Simulation summary

Experimentally, Cu3Sn (orthorhombic Cu3Ti type, Pmmn) has a formation enthalpy of -32.8 kJ/mol. Experimentally, Cu3Sn (phase not stated) has a density of 8.9 g/cm³ (298 K). With r²SCAN, we obtain for Cu3Sn (space group R-3m, rhombohedral) an energy above the hull (EAH) of 89 meV/atom, an E_coh per atom of 3.65 eV/atom, a DOS at E_F of 0.26 per eV per atom, a bare electronic specific heat coefficient γ of 2.44 mJ/(mol K²), a density of 8.86 g/cm^3 and a ΔE_f with SOC of 0.092 eV/atom. Calculations on a-B–Si–Ti–O (19.8 at.% B, 11.4 at.% Si, 5.5 at.% Ti and 63.4 at.% O) with r²SCAN+rVV10 (remark: a learned potential made the glass) yield a vibrational entropy (300 K) of 1.72 k_B per atom and a phonon zero-point energy of 113 meV/atom. With r²SCAN, we obtain for YRh3Sn2 (space group P6/mmm, hexagonal) an energy above the hull (EAH) of 89 meV/atom, an E_coh per atom of 5.13 eV/atom, a DOS at E_F of 0.38 per eV per atom, a bare electronic specific heat coefficient γ of 5.34 mJ/(mol K²), a density of 9.09 g/cm^3 and a ΔE_f with SOC of -0.631 eV/atom. Calculations on BiCrSnO6 (space group P4_2nm, tetragonal) with r²SCAN+U yield a vibrational entropy S_vib at T = 50 K of 8.1 J/(mol K), a vibrational entropy S_vib at T = 100 K of 36.0 J/(mol K), a vibrational entropy S_vib at T = 200 K of 102.6 J/(mol K), a vibrational entropy S_vib at T = 298 K of 162.9 J/(mol K), a vibrational entropy S_vib at T = 600 K of 296.1 J/(mol K) and a vibrational entropy S_vib at T = 1000 K of 405.0 J/(mol K). Calculations on CoNi3Cu2 (space group P3m1) with PBEsol+DMFT yield an electronic specific-heat coefficient γ of 54.264 mJ/(mol K²). When PdPb2 (I4/mcm) is measured, the Sommerfeld coefficient is 6.33 mJ/(mol K²) (by heat capacity, on a single crystal). With r²SCAN, we obtain for PdPb2 (space group I4/mcm, tetragonal) an energy above the hull (EAH) of 0.0 meV/atom, an E_coh per atom of 3.46 eV/atom, a DOS at E_F of 0.50 per eV per atom, a bare electronic specific heat coefficient γ of 3.54 mJ/(mol K²), a density of 12.2 g/cm^3 and a ΔE_f with SOC of -0.190 eV/atom. Calculations on Ni13Pd2 (space group P-1) with r²SCAN, harmonic, at constant volume yield a harmonic heat capacity at 298 K by r2SCAN of 348 J/(mol K). With r²SCAN, we obtain for Y4RuGe8 (space group Pmm2, orthorhombic) an energy above the hull (EAH) of 72 meV/atom, an E_coh per atom of 4.77 eV/atom, a DOS at E_F of 0.50 per eV per atom, a bare electronic specific heat coefficient γ of 15.2 mJ/(mol K²) and a density of 6.38 g/cm^3. With r²SCAN, we obtain for SrOs2P2 (space group I4/mmm, tetragonal) a vibrational entropy S_vib at T = 50 K of 19.5 J/(mol K), a vibrational entropy S_vib at T = 100 K of 55.0 J/(mol K), a vibrational entropy S_vib at T = 200 K of 113.0 J/(mol K), a vibrational entropy S_vib at T = 298 K of 155.5 J/(mol K), a vibrational entropy S_vib at T = 600 K of 237.5 J/(mol K) and a vibrational entropy S_vib at T = 1000 K of 300.0 J/(mol K). With r²SCAN, we obtain for ScRh2Ge (space group P4/mmm, tetragonal) an energy above the hull (EAH) of 53 meV/atom, an E_coh per atom of 5.58 eV/atom, a DOS at E_F of 0.35 per eV per atom, a bare electronic specific heat coefficient γ of 3.28 mJ/(mol K²) and a density of 8.97 g/cm^3. With r²SCAN+rVV10, we obtain for Yb2MgSe4 (space group Fd-3m, cubic) an energy above the hull (EAH) of 77 meV/atom, an E_coh per atom of 4.17 eV/atom, a DOS at E_F of 0.32 per eV per atom, a bare electronic specific heat coefficient γ of 5.25 mJ/(mol K²), a density of 6.03 g/cm^3 and a ΔE_f with SOC of -1.755 eV/atom. Calculations on Cm2AuP2O (space group C2/m, monoclinic) with r²SCAN yield an energy above the hull (EAH) of 6 meV/atom, an E_coh per atom of 5.19 eV/atom, a DOS at E_F of 0.03 per eV per atom, a bare electronic specific heat coefficient γ of 0.10 ×10⁻⁴ k_B/K per atom, a density of 10.89 g/cm^3 and a net magnetic moment of 0.00 μB per formula unit. With r²SCAN, we obtain for Ca2CuO2F2 (space group I4/mmm, tetragonal) an isochoric molar heat capacity at 50 K of 17.5 J/(mol K), an isochoric molar heat capacity at 100 K of 65.8 J/(mol K), an isochoric molar heat capacity at 200 K of 125.3 J/(mol K), an isochoric molar heat capacity at 298 K of 148.4 J/(mol K), an isochoric molar heat capacity at 600 K of 167.3 J/(mol K) and an isochoric molar heat capacity at 1000 K of 171.5 J/(mol K). With r²SCAN, we obtain for hexagonal Mn3Sn (space group P63/mmc) an isochoric molar heat capacity at 50 K of 28.8 J/(mol K), an isochoric molar heat capacity at 100 K of 67.2 J/(mol K), an isochoric molar heat capacity at 200 K of 89.6 J/(mol K), an isochoric molar heat capacity at 298 K of 95.2 J/(mol K), an isochoric molar heat capacity at 600 K of 98.4 J/(mol K) and an isochoric molar heat capacity at 1000 K of 99.2 J/(mol K). With PBEsol+DMFT, we obtain for vanadium digermanide (VGe2) (space group I4/mmm, tetragonal) (sheared by +5.4% between the [001] and [110] axes) an electronic specific-heat coefficient γ of 3.750 mJ/(mol K²). With PBEsol+DMFT, we obtain for manganese aluminum (MnAl) (space group Pm-3m, cubic) an electronic specific-heat coefficient γ of 43.18 mJ/(mol K²). Calculations on CeNF (space group P4/nmm, tetragonal) with r²SCAN yield a vibrational entropy S_vib at T = 50 K of 4.2 J/(mol K), a vibrational entropy S_vib at T = 100 K of 18.0 J/(mol K), a vibrational entropy S_vib at T = 200 K of 47.7 J/(mol K), a vibrational entropy S_vib at T = 298 K of 71.4 J/(mol K), a vibrational entropy S_vib at T = 600 K of 118.8 J/(mol K) and a vibrational entropy S_vib at T = 1000 K of 156.0 J/(mol K). Calculations on AcMnCuH6 (space group P-6m2) with r²SCAN yield an energy above the hull (EAH) of 10 meV/atom, an E_coh per atom of 3.07 eV/atom, a DOS at E_F of 0.07 per eV per atom, a bare electronic specific heat coefficient γ of 1.62 mJ/(mol K²), a density of 6.71 g/cm^3 and a ΔE_f with SOC of -0.328 eV/atom. With PBEsol+DMFT, we obtain for TbRh2Ge2(100) (space group I4/mmm, tetragonal) (film 6.1 angstroms in thickness) an electronic specific-heat coefficient γ of 8.025 mJ/(mol K²). Calculations on YAgAuIn (space group F-43m, cubic) with r²SCAN yield an energy above the hull (EAH) of 46 meV/atom, an E_coh per atom of 3.81 eV/atom, a DOS at E_F of 0.34 per eV per atom, a bare electronic specific heat coefficient γ of 3.20 mJ/(mol K²), a density of 10.09 g/cm^3 and a ΔE_f with SOC of -0.613 eV/atom. Calculations on HfCuAgZn (space group F-43m, cubic) with r²SCAN yield an energy above the hull (EAH) of 123 meV/atom, an E_coh per atom of 3.72 eV/atom, a DOS at E_F of 0.34 per eV per atom, a bare electronic specific heat coefficient γ of 3.16 mJ/(mol K²), a density of 10.86 g/cm^3 and a ΔE_f with SOC of -0.069 eV/atom. Calculations on AgCu2GaS4 (space group I-42m, tetragonal) with PBEsol+DMFT yield an electronic specific-heat coefficient γ of 16.816 mJ/(mol K²). Calculations on Sr2PdGa2 (space group C2/m, monoclinic) with r²SCAN yield an energy above the hull (EAH) of 44 meV/atom, an E_coh per atom of 3.27 eV/atom, a DOS at E_F of 0.60 per eV per atom, a bare electronic specific heat coefficient γ of 7.05 mJ/(mol K²) and a density of 5.33 g/cm^3. Calculations on LiRhSi2 (space group P4/nmm, tetragonal) with PBEsol+DMFT yield an electronic specific-heat coefficient γ of 2.752 mJ/(mol K²).